{"compound": "La2Ru2Al3", "space_group": "C2/m", "method": "DFT-r2SCAN", "plasma frequency [eV]": 3.01, "rms Fermi velocity [×10⁵ m/s]": 3.62, "resistivity times mean free path [×10⁻¹⁶ Ω m²]": 22.0, "lowest plasma frequency [eV]": 2.37, "highest plasma frequency [eV]": 3.69, "resistivity times mean free path along best axis [×10⁻¹⁶ Ω m²]": 16.6}
{"compound": "tetragonal Sc₃MgCo₂ intermetallic", "space_group": "#123", "method": "DFT-r2SCAN", "plasma frequency [eV]": 3.87, "rms Fermi velocity [×10⁵ m/s]": 5.66, "resistivity times mean free path [×10⁻¹⁶ Ω m²]": 20.1, "lowest plasma frequency [eV]": 3.29, "highest plasma frequency [eV]": 4.13, "resistivity times mean free path along best axis [×10⁻¹⁶ Ω m²]": 17.4}
{"compound": "orthorhombic Ni₃Rh₂Pt₃ intermetallic", "space_group": "#71", "method": "DFT-r2SCAN", "plasma frequency [eV]": 5.27, "rms Fermi velocity [×10⁵ m/s]": 4.09, "resistivity times mean free path [×10⁻¹⁶ Ω m²]": 8.10, "lowest plasma frequency [eV]": 4.90, "highest plasma frequency [eV]": 5.46, "resistivity times mean free path along best axis [×10⁻¹⁶ Ω m²]": 7.46}
{"compound": "InSe", "space_group": "I4/mmm", "method": "DFT-r2SCAN", "plasma frequency [eV]": 0.65, "rms Fermi velocity [×10⁵ m/s]": 3.21, "resistivity times mean free path [×10⁻¹⁶ Ω m²]": 400, "lowest plasma frequency [eV]": 0.56, "highest plasma frequency [eV]": 0.80, "resistivity times mean free path along best axis [×10⁻¹⁶ Ω m²]": 286}
{"compound": "tetragonal La₂Cu₃AgSn₄ intermetallic", "space_group": "#115", "method": "DFT-r2SCAN", "plasma frequency [eV]": 4.10, "rms Fermi velocity [×10⁵ m/s]": 6.23, "resistivity times mean free path [×10⁻¹⁶ Ω m²]": 19.3, "lowest plasma frequency [eV]": 3.69, "highest plasma frequency [eV]": 4.30, "resistivity times mean free path along best axis [×10⁻¹⁶ Ω m²]": 17.4}
{"compound": "Ca3RhSi3", "space_group": "Cmcm", "method": "DFT-r2SCAN", "plasma frequency [eV]": 2.78, "rms Fermi velocity [×10⁵ m/s]": 3.65, "resistivity times mean free path [×10⁻¹⁶ Ω m²]": 24.7, "lowest plasma frequency [eV]": 1.41, "highest plasma frequency [eV]": 3.91, "resistivity times mean free path along best axis [×10⁻¹⁶ Ω m²]": 12.7}
{"compound": "orthorhombic Y₂NiSi₃ (yttrium nickel silicide)", "space_group": "#69", "method": "DFT-r2SCAN", "plasma frequency [eV]": 3.39, "rms Fermi velocity [×10⁵ m/s]": 4.37, "resistivity times mean free path [×10⁻¹⁶ Ω m²]": 19.4, "lowest plasma frequency [eV]": 3.20, "highest plasma frequency [eV]": 3.65, "resistivity times mean free path along best axis [×10⁻¹⁶ Ω m²]": 16.6}
{"compound": "tetragonal Ni₂CuGa₂ intermetallic", "space_group": "#127", "method": "DFT-r2SCAN", "plasma frequency [eV]": 4.97, "rms Fermi velocity [×10⁵ m/s]": 5.27, "resistivity times mean free path [×10⁻¹⁶ Ω m²]": 11.6, "lowest plasma frequency [eV]": 4.67, "highest plasma frequency [eV]": 5.51, "resistivity times mean free path along best axis [×10⁻¹⁶ Ω m²]": 8.27}
{"compound": "trigonal K₃MnRe₂O₉ (potassium manganese rhenium oxide)", "space_group": "#164", "method": "r2SCAN+U", "plasma frequency [eV]": 2.02, "rms Fermi velocity [×10⁵ m/s]": 3.37, "resistivity times mean free path [×10⁻¹⁶ Ω m²]": 44.4, "lowest plasma frequency [eV]": 1.58, "highest plasma frequency [eV]": 2.21, "resistivity times mean free path along best axis [×10⁻¹⁶ Ω m²]": 38.1}
{"compound": "ScRh6As4", "space_group": "P-6m2", "method": "DFT-r2SCAN", "plasma frequency [eV]": 2.53, "rms Fermi velocity [×10⁵ m/s]": 2.72, "resistivity times mean free path [×10⁻¹⁶ Ω m²]": 22.3, "lowest plasma frequency [eV]": 2.46, "highest plasma frequency [eV]": 2.66, "resistivity times mean free path along best axis [×10⁻¹⁶ Ω m²]": 21.3}
{"compound": "orthorhombic Ca₃Zn₄Ge₄ (calcium zinc germanide)", "space_group": "#71", "method": "DFT-r2SCAN", "plasma frequency [eV]": 3.34, "rms Fermi velocity [×10⁵ m/s]": 6.25, "resistivity times mean free path [×10⁻¹⁶ Ω m²]": 29.0, "lowest plasma frequency [eV]": 1.40, "highest plasma frequency [eV]": 4.04, "resistivity times mean free path along best axis [×10⁻¹⁶ Ω m²]": 20.2}
{"compound": "orthorhombic AgGa₄ intermetallic", "space_group": "#63", "method": "DFT-r2SCAN", "plasma frequency [eV]": 6.20, "rms Fermi velocity [×10⁵ m/s]": 9.77, "resistivity times mean free path [×10⁻¹⁶ Ω m²]": 13.1, "lowest plasma frequency [eV]": 5.23, "highest plasma frequency [eV]": 7.15, "resistivity times mean free path along best axis [×10⁻¹⁶ Ω m²]": 10.1}
{"compound": "AuGaSi", "space_group": "C2/m", "method": "DFT-r2SCAN", "plasma frequency [eV]": 5.10, "rms Fermi velocity [×10⁵ m/s]": 7.85, "resistivity times mean free path [×10⁻¹⁶ Ω m²]": 15.8, "lowest plasma frequency [eV]": 4.10, "highest plasma frequency [eV]": 6.05, "resistivity times mean free path along best axis [×10⁻¹⁶ Ω m²]": 12.3}
{"compound": "monoclinic Ca₃ScHf₂P₆ (calcium scandium hafnium phosphide)", "space_group": "#12", "method": "DFT-r2SCAN", "plasma frequency [eV]": 2.74, "rms Fermi velocity [×10⁵ m/s]": 5.29, "resistivity times mean free path [×10⁻¹⁶ Ω m²]": 36.4, "lowest plasma frequency [eV]": 2.10, "highest plasma frequency [eV]": 3.01, "resistivity times mean free path along best axis [×10⁻¹⁶ Ω m²]": 29.9}
{"compound": "trigonal BiPt₂Se₃ (bismuth platinum selenide)", "space_group": "#164", "method": "r2SCAN+rVV10", "plasma frequency [eV]": 4.52, "rms Fermi velocity [×10⁵ m/s]": 6.91, "resistivity times mean free path [×10⁻¹⁶ Ω m²]": 17.4, "lowest plasma frequency [eV]": 4.33, "highest plasma frequency [eV]": 4.61, "resistivity times mean free path along best axis [×10⁻¹⁶ Ω m²]": 17.0}
{"compound": "orthorhombic Au₄Ga₄Sn₃ intermetallic", "space_group": "#71", "method": "DFT-r2SCAN", "plasma frequency [eV]": 6.52, "rms Fermi velocity [×10⁵ m/s]": 9.54, "resistivity times mean free path [×10⁻¹⁶ Ω m²]": 11.6, "lowest plasma frequency [eV]": 5.41, "highest plasma frequency [eV]": 7.55, "resistivity times mean free path along best axis [×10⁻¹⁶ Ω m²]": 9.01}
{"compound": "orthorhombic K₂CuCrS₄ (potassium copper chromium sulfide)", "space_group": "#70", "method": "r2SCAN+rVV10", "plasma frequency [eV]": 0.99, "rms Fermi velocity [×10⁵ m/s]": 1.33, "resistivity times mean free path [×10⁻¹⁶ Ω m²]": 77.0, "lowest plasma frequency [eV]": 0.25, "highest plasma frequency [eV]": 1.46, "resistivity times mean free path along best axis [×10⁻¹⁶ Ω m²]": 37.3}
{"compound": "C40 TiSi₂", "space_group": "#180", "method": "DFT-r2SCAN", "plasma frequency [eV]": 5.02, "rms Fermi velocity [×10⁵ m/s]": 5.84, "resistivity times mean free path [×10⁻¹⁶ Ω m²]": 11.9, "lowest plasma frequency [eV]": 4.38, "highest plasma frequency [eV]": 5.31, "resistivity times mean free path along best axis [×10⁻¹⁶ Ω m²]": 10.5, "experimental value": "TiSi2 (Fddd): plasma energy = 4.2 eV (Drude fit to optical constants)"}
{"compound": "Zr4PN2S", "space_group": "P-6m2", "method": "DFT-r2SCAN", "plasma frequency [eV]": 4.47, "rms Fermi velocity [×10⁵ m/s]": 5.43, "resistivity times mean free path [×10⁻¹⁶ Ω m²]": 14.3, "lowest plasma frequency [eV]": 3.43, "highest plasma frequency [eV]": 4.91, "resistivity times mean free path along best axis [×10⁻¹⁶ Ω m²]": 11.9}
{"compound": "orthorhombic La₂FeC (lanthanum iron carbide)", "space_group": "#71", "method": "r2SCAN+rVV10", "plasma frequency [eV]": 2.30, "rms Fermi velocity [×10⁵ m/s]": 3.02, "resistivity times mean free path [×10⁻¹⁶ Ω m²]": 30.3, "lowest plasma frequency [eV]": 1.77, "highest plasma frequency [eV]": 2.68, "resistivity times mean free path along best axis [×10⁻¹⁶ Ω m²]": 25.5}
{"compound": "Ni4Cu2Si7", "space_group": "C2/m", "method": "DFT-r2SCAN", "plasma frequency [eV]": 4.14, "rms Fermi velocity [×10⁵ m/s]": 7.53, "resistivity times mean free path [×10⁻¹⁶ Ω m²]": 22.9, "lowest plasma frequency [eV]": 2.44, "highest plasma frequency [eV]": 5.91, "resistivity times mean free path along best axis [×10⁻¹⁶ Ω m²]": 11.6}
{"compound": "tetragonal U₂Ni₃PtSi₄ (uranium nickel platinum silicide)", "space_group": "#115", "method": "DFT-r2SCAN", "plasma frequency [eV]": 2.15, "rms Fermi velocity [×10⁵ m/s]": 1.99, "resistivity times mean free path [×10⁻¹⁶ Ω m²]": 23.2, "lowest plasma frequency [eV]": 1.55, "highest plasma frequency [eV]": 2.40, "resistivity times mean free path along best axis [×10⁻¹⁶ Ω m²]": 19.8}
{"compound": "tetragonal YVPt₆ intermetallic", "space_group": "#123", "method": "DFT-r2SCAN", "plasma frequency [eV]": 3.37, "rms Fermi velocity [×10⁵ m/s]": 3.44, "resistivity times mean free path [×10⁻¹⁶ Ω m²]": 16.6, "lowest plasma frequency [eV]": 2.13, "highest plasma frequency [eV]": 3.84, "resistivity times mean free path along best axis [×10⁻¹⁶ Ω m²]": 13.1}
{"compound": "cubic HfTaZn₄ intermetallic", "space_group": "#216", "method": "DFT-r2SCAN", "plasma frequency [eV]": 2.94, "rms Fermi velocity [×10⁵ m/s]": 3.07, "resistivity times mean free path [×10⁻¹⁶ Ω m²]": 19.6}